Calculated properties

compound & space group & system & measured & functional & remark & magnetization M [μB/atom] \\
\hline
Sc$_2$VO$_4$(AsO$_4$) & I-4m2 & - & - & r²SCAN+rVV10 & - & 0.00 \\
Al2GeC2 & P-3m1 & - & - & r²SCAN & - & 0.00 \\
Na$_2$NiCoO$_4$ & P2/m & - & - & r²SCAN & the magnetic order is undecided & 0.12 \\
Cs$_2$Pt$_3$Po$_4$ & C2/m & - & - & r²SCAN+rVV10 & - & 0.00 \\
CeHgN$_2$ & R-3m & - & - & r²SCAN & - & 0.00 \\
CsAu$_3$ & P-62m & - & - & r²SCAN & - & 0.00 \\
Ca2HfP2Br2 & R-3m & - & - & r²SCAN+rVV10 & - & 0.00 \\
Ta2V3Al15 & I4/mmm & - & - & GGA-PBE & - & 0.00 \\
Al(OH)$_3$ & Cm & - & - & r²SCAN+rVV10 & - & 0.00 \\
BaAgAl$_2$Sn & P4/nmm & - & - & r²SCAN & - & 0.00 \\
MoTcF$_7$ & Cmmm & - & - & r²SCAN+U & - & 0.00 \\
SrLa$_3$Te$_2$ & I4mm & - & - & GGA-PBE & - & 0.00 \\
LuMgF5 & P212121 & - & - & r²SCAN & - & 0.00 \\
Fe$_8$Co$_7$Rh$_3$ & P4/mbm & - & - & r²SCAN & - & 2.23 \\
BaPdZrSe$_3$ & Cmcm & - & - & optB86b-vdW & - & 0.00 \\
LiScO$_2$ & I4$_1$/amd & - & - & r²SCANh & - & 0.00 \\
LaIr$_3$B$_2$ & P6/mmm & - & - & r²SCAN+rVV10 & - & 0.00 \\
MgCuAs & Pnma & - & - & HSEsol & - & 0.00 \\
FeCoSi & Immm & - & - & r²SCAN & - & 1.00 \\
MoReCl$_7$ & P2$_1$/c & - & - & r²SCAN+U+rVV10 & - & 0.67 \\
Na$_4$CO$_4$ & C2/c & - & - & r²SCAN & - & 0.00 \\
Mn$_5$SiB$_2$ & I4/mcm & - & saturation moment per atom = 0.7662 μB (polycrystal, 5 K, SQUID magnetometry) & r²SCAN & - & 1.21 \\
BaOs$_2$As$_2$ & I4/mmm & - & - & GGA-PBEsol & - & 0.00 \\
BaMgH$_2$F$_2$ & Cmc2$_1$ & - & - & r²SCAN+rVV10 & - & 0.00 \\
La$_3$Th$_2$C$_3$ & R-3m & - & - & r²SCAN+rVV10 & the magnetic order is undecided & 0.00 \\
matlockite-type BaBrF & - & - & - & r²SCAN & - & 0.00 \\
ThHgPo$_3$ & Cmcm & - & - & r²SCAN+rVV10 & - & 0.00 \\
Sr$_4$CaO(O$_2$)$_4$ & I4/mmm & - & - & HSE & - & 0.00 \\
Na2Nb2O5F2 & I41md & - & - & r²SCAN & - & 0.00 \\
NaCdP & P63mc & - & - & r²SCAN+rVV10 & - & 0.00 \\
SrPd$_2$Al$_2$ & I4/mmm & - & - & r²SCAN & - & 0.00 \\
KVF$_3$ & Pm-3m & lattice parameters set to KMgF$_3$ values & - & RPBE & - & 0.60 \\